## orthorhombic Ge3 Ta3 Ti1 V2 (Amm2), +6.75% shear strain between [001] and [100]
PBEsol+DMFT results
electronic specific-heat coefficient γ: 36.945 mJ/(mol K²)

## orthorhombic Ag3 Al2 Ni3 (Pmm2)
PBEsol+DMFT results
electronic specific-heat coefficient γ: 14.184 mJ/(mol K²)

## ScHfIrCo (F-43m), +2% biaxial strain in the (110) plane
PBEsol+DMFT results
electronic specific-heat coefficient γ: 15.012 mJ/(mol K²)

## trigonal Ni2 Pt7(11-20) surface (P-31m), 4.7 Å film
PBEsol+DMFT results
electronic specific-heat coefficient γ: 52.848 mJ/(mol K²)

## VSn2PtSe8 (P3m1)
PBEsol+DMFT results
electronic specific-heat coefficient γ: 61.32 mJ/(mol K²)

## orthorhombic Co6 Sn3 Ti2 Zr1 (Immm)
PBEsol+DMFT results
electronic specific-heat coefficient γ: 81.37 mJ/(mol K²)

## D019 Ti3Sn
PBEsol+DMFT results
electronic specific-heat coefficient γ: 14.996 mJ/(mol K²)

## hexagonal Cu2 Lu1 Ni3 (P6/mmm)
PBEsol+DMFT results
electronic specific-heat coefficient γ: 15.672 mJ/(mol K²)

## rutile-type molybdenum dioxide(110) surface (MoO2), 6.9 Å film
PBEsol+DMFT results
electronic specific-heat coefficient γ: 5.031 mJ/(mol K²)

## monoclinic Al2 Co2 Ge1 (C2/m)
PBEsol+DMFT results
electronic specific-heat coefficient γ: 9.115 mJ/(mol K²)

## cubic Fe1 Lu3 Sb1 (Pm-3m)
PBEsol+DMFT results
electronic specific-heat coefficient γ: 12.175 mJ/(mol K²)

## hexagonal Mn1 Sn2 Zr6 (P-62m), at 4 GPa
PBEsol+DMFT results
electronic specific-heat coefficient γ: 27.846 mJ/(mol K²)

## orthorhombic Al3 In3 Ti2 (Pmmm)
PBEsol+DMFT results
electronic specific-heat coefficient γ: 16.520 mJ/(mol K²)

## orthorhombic Fe1 Zn5 (Cmmm), on the lattice of FeNi5
PBEsol+DMFT results
electronic specific-heat coefficient γ: 24.630 mJ/(mol K²)

## orthorhombic Co3 Ni3 V2 (Pmmm)
PBEsol+DMFT results
electronic specific-heat coefficient γ: 25.896 mJ/(mol K²)

## orthorhombic Co1 Ta1 Ti1 (Ima2)
PBEsol+DMFT results
electronic specific-heat coefficient γ: 8.715 mJ/(mol K²)

## orthorhombic Mo1 Ta1 W4 (Cmm2)
PBEsol+DMFT results
electronic specific-heat coefficient γ: 6.264 mJ/(mol K²)

## rhombohedral Mo3 N1 (R-3c)
PBEsol+DMFT results
electronic specific-heat coefficient γ: 8.088 mJ/(mol K²)

## monoclinic C4 Hf1 Mo1 Ti2 (C2/m), -0.75% biaxial strain in the (001) plane
PBEsol+DMFT results
electronic specific-heat coefficient γ: 6.728 mJ/(mol K²)

## tetragonal Fe2 In1 Nb2 (P4/mbm)
PBEsol+DMFT results
electronic specific-heat coefficient γ: 15.275 mJ/(mol K²)

## CoPdAu2Sn4 (C2/m), -1.6% biaxial strain in the (100) plane
PBEsol+DMFT results
electronic specific-heat coefficient γ: 12.288 mJ/(mol K²)

## orthorhombic strontium molybdate(IV) (SrMoO3), +1.5% uniaxial strain along [001]
PBEsol+DMFT results
electronic specific-heat coefficient γ: 6.150 mJ/(mol K²)
lab value: SrMoO3 (Imma): Sommerfeld coefficient 7.9 mJ/(mol K²) (roughly, from the heat capacity, on single crystals)

## rock-salt NbC (Fm-3m)
PBEsol+DMFT results
electronic specific-heat coefficient γ: 1.762 mJ/(mol K²)
lab value: Sommerfeld coefficient 2.6 mJ/(mol K²) (low-temperature specific heat)

## rhombohedral Br6 Mg1 Mo1 (R-3)
PBEsol+DMFT results
electronic specific-heat coefficient γ: 68.704 mJ/(mol K²)

## hexagonal In1 Se2 V1 (P-6m2), +0.75% shear strain between [0001] and [1-100]
PBEsol+DMFT results
electronic specific-heat coefficient γ: 5.844 mJ/(mol K²)

## Co2 Mo1, (001) thin film, about 8 Å thick ({0001} on the underlying hexagonal axes)
PBEsol+DMFT results
electronic specific-heat coefficient γ: 13.461 mJ/(mol K²)

## PdS2 (Pnnm)
PBEsol+DMFT results
electronic specific-heat coefficient γ: 4.347 mJ/(mol K²)

## monoclinic Pt1 Se6 Sn1 V1 (Cm)
PBEsol+DMFT results
electronic specific-heat coefficient γ: 47.664 mJ/(mol K²)

## WHfMo2S8 (P-6m2)
PBEsol+DMFT results
electronic specific-heat coefficient γ: 2.14 mJ/(mol K²)

## trigonal Mo1 S6 Sn1 W1 (P3m1)
PBEsol+DMFT results
electronic specific-heat coefficient γ: 6.102 mJ/(mol K²)

## Ni5GaP (P4/mmm), -2% biaxial strain in the (100) plane
PBEsol+DMFT results
electronic specific-heat coefficient γ: 3.353 mJ/(mol K²)

## tetragonal Sn1 Ti1 Zr1(100) surface (I4/mmm), 4.0 Å film
PBEsol+DMFT results
electronic specific-heat coefficient γ: 21.525 mJ/(mol K²)